Computed values

formula; space group; system; theory; V/N [Å^3/atom]; expt.
thallium tungstate; P212121; -; r2SCAN+rVV10; 19.0; -
CoB4O6F2; P-3; -; r2SCAN+U+rVV10; 9.0; -
rhombohedral silver tantalate; R3c; -; HSE06 hybrid DFT; 12.2; volume = 12.10 Å³/atom (diffraction)
ScCsTeSe; R3m; -; r2SCAN+rVV10; 31.9; -
FeVF6; R-3; (0001) biaxial strain, ε = +1%; HSE06 hybrid DFT; 13.6; -
AuCs3F7; P4/mbm; -; r2SCAN meta-GGA; 20.9; -
Mn10ZrSi2; P21; -; r2SCAN meta-GGA; 13.9; -
NaHTe; P21/m; -; HSE06 hybrid DFT; 24.3; -
Bi2Ga2Fr2O; C2/m; -; r2SCAN+D3(BJ)-ATM; 32.9; -
ordered RbMg0.5Zn0.5F3; Fm-3m; -; r2SCAN meta-GGA; 13.6; -
Ga3In3Sb2As4; Cm; -; PET-MAD-S 1.6 (machine-learned potential); 27.5; -
La4PbSe3; I4/mmm; -; r2SCAN+rVV10; 30.2; -
RuSr2Rb3O6; C2/m; -; r2SCAN meta-GGA; 17.1; -
CuBa2Si; Amm2; -; r2SCAN meta-GGA; 31.1; -
Ga6Ag5O12; I-4; -; r2SCAN meta-GGA; 13.8; -
AcAsO3; P21/m; -; r2SCAN meta-GGA; 15.3; -
RhNb3; Fm-3m; -; DFT (PBEsol); 16.3; RhNb3 (Pm-3n): volume = 16.73 Å³/atom (diffraction)
CrHf3N4; R-3m; -; SevenNet-l3i5 (machine-learned potential); 10.9; -
tetragonal tungsten(VI) oxide; P4/ncc; under uniaxial strain of +2.4% in the [100] direction; SevenNet-l3i5 (machine-learned potential); 14.5; unstrained WO3 (P4/ncc): volume = 13.74 Å³/atom (diffraction)
magnesium sesquicarbide; C2/m; under uniaxial strain of +2.4% in the [001] direction; r2SCAN+D4; 10.8; -
Ti2ZrN3; I4/mmm; under uniaxial strain of -2.25% in the [110] direction; PET-OMAD-S (machine-learned potential); 10.1; -
Lu2S2Te; P-3m1; -; PET-OMat-S (machine-learned potential); 25.3; -
Nb3CuO8; P-1; -; r2SCAN meta-GGA; 13.8; Nb3CuO8 (P21/c): volume = 11.67 Å³/atom (diffraction)
IrCr8; I4/mmm; under uniaxial strain of -1.5% in the [001] direction; PET-OMat-S (machine-learned potential); 11.9; -
Al11BiSr8O24Se2; P-4; -; HSE06 hybrid DFT; 18.1; -
barium aluminum niobate; Fm-3m; -; r2SCAN meta-GGA; 12.7; -
TeS; P1; -; r2SCAN+rVV10; 28.6; -
CuCo2Nb3; P4/mmm; -; MACE-MPA-0 (machine-learned potential); 14.6; -
Ag3LaSe3; R-3; -; r2SCAN+rVV10; 24.6; -
Zn2Au8Ag3; Cmmm; -; r2SCAN meta-GGA; 18.6; -
GaSr2BaO; P4/mmm; -; DFT (PBEsol); 27.5; -
NiV; P21/m; under uniaxial strain of +1.6% in the [010] direction; HSE06 hybrid DFT; 11.6; -